Computed values

Task: estimate the r²SCAN+U result for Cs2Mn2V2O9 (R-3m).
Answer: theoretical minimum direct band gap 2.17 eV

Q: What does HSE give for AgReO4 (C2/m)?
A: The theoretical minimum direct band gap is 4.30 eV.

Task: estimate the HSE result for RbTi2O2F5 (Pmm2).
Answer: theoretical minimum direct band gap 5.25 eV

Measurements on CsPb0.5Sn0.5I3 (alloy, Pnma) find a band gap of 1.34 eV (film, optical absorption).
Q: What does HSE give for Cs2PbSnI6 (R3)?
A: The theoretical minimum direct band gap is 3.52 eV, the density is 4.12 g/cm^3 and the decomposition energy (negative if stable) is 18 meV atom⁻¹.

Task: estimate the HSE result for Be3TaBO7 (R3m).
Answer: theoretical minimum direct band gap 5.36 eV

Experiment gives PtO2 (P-3m1) a density of 10.2 g/cm³.
Q: What does HSE06+D3 give for CdI2-type PtO2?
A: The theoretical minimum direct band gap is 3.75 eV, the density is 11.12 g/cm^3 and the decomposition energy (negative if stable) is 84 meV atom⁻¹.

Task: estimate the HSE result for Na2Zn(CO3)2 (R-3).
Answer: theoretical minimum direct band gap 6.37 eV

Experiment gives Ag0.5Ga0.5Ge0.5Se2 (alloy, I-42d) a band gap of 1.86 eV. Experiment gives AgGaGeSe4 (tetragonal, I-42d) a density of 5.389 g/cm³ (calculated from X-ray cell).
Q: What does r²SCANh give for AgGaGeSe4 (I-4)?
A: The theoretical minimum direct band gap is 2.39 eV, the density is 5.17 g/cm^3 and the decomposition energy (negative if stable) is 0 meV atom⁻¹.

Task: estimate the r²SCAN result for SrO2 (C2/c).
Answer: theoretical minimum direct band gap 3.79 eV

Q: What does HSE give for SnCl3 (C2)?
A: The theoretical minimum direct band gap is 2.95 eV.

Q: What does r²SCAN0 give for Ra2MgCl6 (Fm-3m)?
A: The theoretical minimum direct band gap is 7.01 eV, the density is 4.81 g/cm^3 and the decomposition energy (negative if stable) is 25 meV atom⁻¹.

Task: estimate the HSE result for LiBe2O2F (Cmc21).
Answer: theoretical minimum direct band gap 8.50 eV, density 2.67 g/cm^3 and decomposition energy (negative if stable) 89 meV atom⁻¹